Calculations on glassy Si$_{0.7}$Sr$_{0.3}$O$_{0.42}$N$_{0.853}$ with r2SCAN+rVV10 (remark: a learned potential made the glass) yield a vibrational entropy at 300 K of 1.88 k_B per atom and a zero-point energy of 93.8 meV per atom.
With PBEsol+DMFT, we obtain for Co4PdPt3 (space group Cm) a Sommerfeld coefficient γ of 148.88 mJ/(mol K²).
With PBEsol+DMFT, we obtain for CsMoTeO$_{6}$(11-20) (space group P312, No. 149) (5.4 Å film) a Sommerfeld coefficient γ of 8.379 mJ/(mol K²).
Calculations on Ni$_{3}$Co$_{4}$Al (space group P4/mmm, No. 123) with PBEsol+DMFT yield a Sommerfeld coefficient γ of 114.48 mJ/(mol K²).
Calculations on RhN2 (space group Pnnm) with PBEsol+DMFT yield a Sommerfeld coefficient γ of 5.388 mJ/(mol K²).
With r2SCAN+rVV10, we obtain for ZnIn$_{2}$SeS$_{3}$ (space group P1, No. 1) a S$_{vib}$ at 50 K of 33.6 J/(mol K), a S$_{vib}$ at 100 K of 86.1 J/(mol K), a S$_{vib}$ at 200 K of 172.9 J/(mol K), a S$_{vib}$ at 298 K of 234.5 J/(mol K), a S$_{vib}$ at 600 K of 351.4 J/(mol K) and a S$_{vib}$ at 1000 K of 439.6 J/(mol K).
Calculations on Zr$_{3}$O$_{2}$ (space group Cmc2$_{1}$, No. 36) with PET-MAD, harmonic, on a structure that the potential relaxed and DFT didn't yield an edge ratio ν$_{high}$/ν$_{low}$ of the lowest-lying vibrational band gap predicted by an ML potential (1 for a gapless spectrum) of 1.04, an E$_{ZP}$ (ML potential) of 50.7 meV per atom and a vibrational entropy at 298 K by a learned potential of 114.5 J/(mol K).
With DFT (PBEsol), we obtain for CaC$_{2}$-II a lowest Γ-point phonon frequency excluding acoustic modes (imaginary reported as negative) of 88.62 cm-1, an orientation-averaged linear thermal expansion coefficient α$_{L}$(300 K) of 16.89 10⁻⁶/K, an overall Grueneisen parameter (T = 300 K) of 1.259, a C$_{P}$(T = 300 K) of 60.84 J/(mol K) and an entropy S at T = 298.15 K of 68.52 J/(mol K). Experiment gives CaC2 (I4/mmm) a heat capacity of 62.7 J/(mol K) (298.15 K, evaluated table of thermochemical data). Experiment gives CaC2 (cubic, Fm-3m) a linear thermal expansion coefficient of 10.1 10⁻⁶/K. Experiment gives CaC2 (tetragonal C11, I4/mmm) a standard entropy of 70.3 J/(mol K) (298 K).
Calculations on Ti$_{2}$Te$_{3}$ (space group R-3c, No. 167) (double counting: fixed, bands: r2scan, kelvin: 600) with r2SCAN+DMFT at 600 K with a fixed double counting yield a relative DMFT spectral weight of the magnetic ions at the poorer gap edge (taken as 0 for no gap or a gap set by a wide band) of 0.00 % and an electronic heat capacity coefficient by DMFT of 19.5 mJ/(mol K²).
Calculations on Ag$_{6}$Zn$_{2}$In (space group C2/c, No. 15) with DFT (r2SCAN) yield a hull distance of 47 meV per atom, an atomisation energy per atom of 2.51 eV atom⁻¹, a N(E$_{F}$) of 0.25 per eV per atom, a band value of the electronic specific heat coefficient of 5.31 mJ/(mol K²) and a ρ$_{calc}$ of 9.58 g/cc.
With r2SCAN+rVV10, we obtain for glassy Si$_{0.31}$Al$_{0.29}$B$_{0.29}$La$_{0.11}$O$_{0.694}$N$_{0.641}$ (remark: a learned potential made the glass) a vibrational entropy at 300 K of 1.58 k_B per atom and a zero-point energy of 105 meV per atom.
Calculations on Ca$_{2}$ScAlO (space group P4/mmm, No. 123) with DFT (r2SCAN) yield a hull distance of 81 meV per atom, an atomisation energy per atom of 4.32 eV atom⁻¹, a N(E$_{F}$) of 0.22 per eV per atom, a band value of the electronic specific heat coefficient of 2.60 mJ/(mol K²) and a ρ$_{calc}$ of 2.76 g/cc.
With PBEsol+DMFT, we obtain for W2Mo2Co (space group P1) a Sommerfeld coefficient γ of 29.415 mJ/(mol K²).
Calculations on Ni$_{4}$Pt$_{5}$Ag (space group P4/mmm, No. 123) with DFT (r2SCAN) yield a hull distance of 16 meV per atom, an atomisation energy per atom of 5.09 eV atom⁻¹, a N(E$_{F}$) of 0.85 per eV per atom, a band value of the electronic specific heat coefficient of 20.0 mJ/(mol K²), a ρ$_{calc}$ of 15.93 g/cc and a formation energy per atom including spin-orbit coupling of -0.095 eV atom⁻¹.
Calculations on Y$_{3}$AlGe$_{2}$ (space group Pnma, No. 62) with DFT (r2SCAN) yield a hull distance of 86 meV per atom, an atomisation energy per atom of 4.76 eV atom⁻¹, a N(E$_{F}$) of 0.45 per eV per atom, a band value of the electronic specific heat coefficient of 6.36 mJ/(mol K²) and a ρ$_{calc}$ of 5.16 g/cc.
Calculations on CaGa$_{7}$ (space group C2/m, No. 12) with DFT (r2SCAN) yield a hull distance of 142 meV per atom, an atomisation energy per atom of 2.87 eV atom⁻¹, a N(E$_{F}$) of 0.29 per eV per atom, a band value of the electronic specific heat coefficient of 5.52 mJ/(mol K²) and a ρ$_{calc}$ of 5.50 g/cc.
Calculations on C$_{10}$H$_{8}$O$_{6}$Zn (space group C2/c, No. 15) with r2SCAN+rVV10 yield an isochoric heat capacity C$_{V}$ at T = 50 K of 52 J/(mol K), an isochoric heat capacity C$_{V}$ at T = 100 K of 112 J/(mol K), an isochoric heat capacity C$_{V}$ at T = 200 K of 195 J/(mol K), an isochoric heat capacity C$_{V}$ at T = 298 K of 260 J/(mol K), an isochoric heat capacity C$_{V}$ at T = 600 K of 408 J/(mol K) and an isochoric heat capacity C$_{V}$ at T = 1000 K of 503 J/(mol K).
Calculations on Zr$_{2}$Ti$_{4}$Ga$_{3}$N$_{3}$ (space group C2/c, No. 15) with DFT (r2SCAN) yield a hull distance of 15 meV per atom, an atomisation energy per atom of 5.74 eV atom⁻¹, a N(E$_{F}$) of 0.37 per eV per atom, a band value of the electronic specific heat coefficient of 10.3 mJ/(mol K²) and a ρ$_{calc}$ of 6.34 g/cc.
Calculations on CaAg$_{2}$F$_{8}$ (space group P4/mcc, No. 124) with DFT (r2SCAN) yield a S$_{vib}$ at 50 K of 36 J/(mol K), a S$_{vib}$ at 100 K of 99 J/(mol K), a S$_{vib}$ at 200 K of 211 J/(mol K), a S$_{vib}$ at 298 K of 298 J/(mol K), a S$_{vib}$ at 600 K of 472 J/(mol K) and a S$_{vib}$ at 1000 K of 608 J/(mol K).
Calculations on Bi2WO6 (space group Pca21) with DFT (r2SCAN) yield an isochoric heat capacity C$_{V}$ at T = 50 K of 45.0 J/(mol K), an isochoric heat capacity C$_{V}$ at T = 100 K of 89.1 J/(mol K), an isochoric heat capacity C$_{V}$ at T = 200 K of 147.6 J/(mol K), an isochoric heat capacity C$_{V}$ at T = 298 K of 177.3 J/(mol K), an isochoric heat capacity C$_{V}$ at T = 600 K of 208.8 J/(mol K) and an isochoric heat capacity C$_{V}$ at T = 1000 K of 218.7 J/(mol K).
With a learned potential, harmonic, on a structure that the potential relaxed and DFT didn't, we obtain for V$_{5}$O$_{12}$ (space group P2$_{1}$/c, No. 14) an edge ratio ν$_{high}$/ν$_{low}$ of the lowest-lying vibrational band gap predicted by an ML potential (1 for a gapless spectrum) of 1.01, an E$_{ZP}$ (ML potential) of 75.3 meV per atom and a vibrational entropy at 298 K by a learned potential of 332 J/(mol K).
Calculations on ZrRuCo$_{4}$ (space group F-43m, No. 216) (-2% biaxial strain in the (001) plane) with PBEsol+DMFT yield a Sommerfeld coefficient γ of 70.44 mJ/(mol K²).
With r2SCAN+rVV10, we obtain for La$_{3}$GaSe$_{2}$ (space group Immm, No. 71) a hull distance of 33 meV per atom, an atomisation energy per atom of 5.26 eV atom⁻¹, a N(E$_{F}$) of 0.31 per eV per atom, a band value of the electronic specific heat coefficient of 4.32 mJ/(mol K²) and a ρ$_{calc}$ of 6.11 g/cc.
Calculations on co-substituted AuAl (Pd on 6/12 Au sites, Ga on 1/12 Al sites) with DFT (r2SCAN) (remark: it fails the test of stability) yield a reaction volume change ΔV/V$_{0}$ (elements → compound) of 0.201 %, a formation enthalpy of -0.596 eV/atom and an energy relative to the lowest-energy decomposition products of 0.058 eV/atom.
Calculations on Y8Ga3Te4S (space group R-3m) with r2SCAN+rVV10 yield a hull distance of 45 meV per atom, an atomisation energy per atom of 4.92 eV atom⁻¹, a N(E$_{F}$) of 0.42 per eV per atom, a band value of the electronic specific heat coefficient of 15.7 mJ/(mol K²), a ρ$_{calc}$ of 5.66 g/cc and a formation energy per atom including spin-orbit coupling of -1.359 eV atom⁻¹.
Calculations on V$_{2}$Sn$_{3}$Te$_{10}$ (space group C2/m, No. 12) with PBEsol+DMFT yield a Sommerfeld coefficient γ of 34.19 mJ/(mol K²).
Calculations on TlPbCo$_{2}$Cl$_{8}$ (space group R-3, No. 148) with r2SCAN+U+rVV10 yield a hull distance of 130 meV per atom, a N(E$_{F}$) of 0.34 per eV per atom, a band value of the electronic specific heat coefficient of 9.6 mJ/(mol K²), a ρ$_{calc}$ of 4.29 g/cc and a formation energy per atom including spin-orbit coupling of -0.951 eV atom⁻¹.
With DFT (r2SCAN), we obtain for VPt$_{12}$Al$_{3}$ (space group P4/mmm, No. 123) a hull distance of 3 meV per atom, an atomisation energy per atom of 5.91 eV atom⁻¹, a N(E$_{F}$) of 0.63 per eV per atom, a band value of the electronic specific heat coefficient of 23.8 mJ/(mol K²), a ρ$_{calc}$ of 17.43 g/cc and a formation energy per atom including spin-orbit coupling of -0.663 eV atom⁻¹.
Calculations on FrV$_{5}$Te$_{8}$ (space group C2/m, No. 12) with r2SCAN+rVV10 yield a hull distance of 0.0 meV per atom, a N(E$_{F}$) of 0.43 per eV per atom, a band value of the electronic specific heat coefficient of 14.1 mJ/(mol K²), a ρ$_{calc}$ of 6.52 g/cc and a formation energy per atom including spin-orbit coupling of -0.653 eV atom⁻¹.
With DFT (r2SCAN), we obtain for rock-salt MgS (space group Fm-3m, No. 225) a S$_{vib}$ at 50 K of 1.6 J/(mol K), a S$_{vib}$ at 100 K of 10.8 J/(mol K), a S$_{vib}$ at 200 K of 33.0 J/(mol K), a S$_{vib}$ at 298 K of 50.0 J/(mol K), a S$_{vib}$ at 600 K of 83.0 J/(mol K) and a S$_{vib}$ at 1000 K of 108.0 J/(mol K). Experimentally, it has a standard entropy of 50.33 J/(mol K) (298.15 K).
With DFT (r2SCAN), we obtain for ReTeS (space group F-43m, No. 216) an isochoric heat capacity C$_{V}$ at T = 50 K of 17.4 J/(mol K), an isochoric heat capacity C$_{V}$ at T = 100 K of 39.9 J/(mol K), an isochoric heat capacity C$_{V}$ at T = 200 K of 60.3 J/(mol K), an isochoric heat capacity C$_{V}$ at T = 298 K of 67.2 J/(mol K), an isochoric heat capacity C$_{V}$ at T = 600 K of 72.9 J/(mol K) and an isochoric heat capacity C$_{V}$ at T = 1000 K of 74.1 J/(mol K).
With PBEsol+DMFT, we obtain for L12 SnNi$_{3}$ (space group Pm-3m, No. 221) a Sommerfeld coefficient γ of 9.016 mJ/(mol K²). As measured, SnNi3 (P63/mmc) has a Sommerfeld coefficient of 9 mJ/(mol K²) (from the heat capacity, on a polycrystal).